manganous chloride (Pnnm) by HSE06 -> volume 22.8 Å³ per atom
β-carborundum, +1% uniaxial strain along [110] by PBEsol -> volume 10.5 Å³ per atom [observed: unstrained SiC (F-43m): volume = 10.35 Å³/atom (diffraction)]